First-principles data

Q: What does r²SCAN give for trigonal Bi2Te (P-3m1)?
A: The average volume per atom is 36.2 A^3/atom.

Task: estimate the GGA-PBEsol result for tetragonal CaMg2InO (P4/mmm).
Answer: average volume per atom 18.4 A^3/atom

Task: estimate the r²SCAN result for tetragonal NaLiCuOF2 (I4/mmm).
Answer: average volume per atom 10.8 A^3/atom

Task: estimate the optB86b-vdW result for tetragonal Ta5Se2 (I4/mmm).
Answer: average volume per atom 18.8 A^3/atom

Q: What does HSE12 give for Nb2WMoCo8 (P3m1) (remark: doubtful: a missing or small moment may come from starting with too little spin, or none)?
A: The average volume per atom is 12.0 A^3/atom.

Task: estimate the r²SCAN result for cubic Ba3Ir4Zn4 (I-43m).
Answer: average volume per atom 22.4 A^3/atom

Q: What does HSE give for hexagonal LaRh2Zn3 (P6/mmm) (uniaxially strained by -1% along [1-100])?
A: The average volume per atom is 17.7 A^3/atom.

Task: estimate the r²SCAN result for trigonal Hf3Co8In (P3m1).
Answer: average volume per atom 13.7 A^3/atom

Q: What does SOGGA give for hexagonal NiCu2Sn2 (P-6m2)?
A: The average volume per atom is 15.8 A^3/atom.

Q: What does LDA give for GaAlPSb (Pmc21)?
A: The average volume per atom is 23.7 A^3/atom.

Task: estimate the r2SCAN+rVV10 result for monoclinic NaAg2TcF8 (P2/m).
Answer: average volume per atom 14.2 A^3/atom

In the lab, MgTe (P63mc) shows a volume of 33.00 Å³/atom (diffraction).
Task: estimate the r²SCAN result for zinc-blende magnesium telluride.
Answer: average volume per atom 33.8 A^3/atom

Task: estimate the r²SCAN result for Hf3CuO (Cmcm).
Answer: average volume per atom 15.8 A^3/atom

Task: estimate the rVV10 result for SnPb4Se4Te (R3m).
Answer: average volume per atom 31.1 A^3/atom

Q: What does GGA-PBEsol give for Zn4TeSSe2 (Cm)?
A: The average volume per atom is 22.8 A^3/atom.

Q: What does r²SCAN give for tetragonal Na5Co2S4Br (I4mm)?
A: The average volume per atom is 21.4 A^3/atom.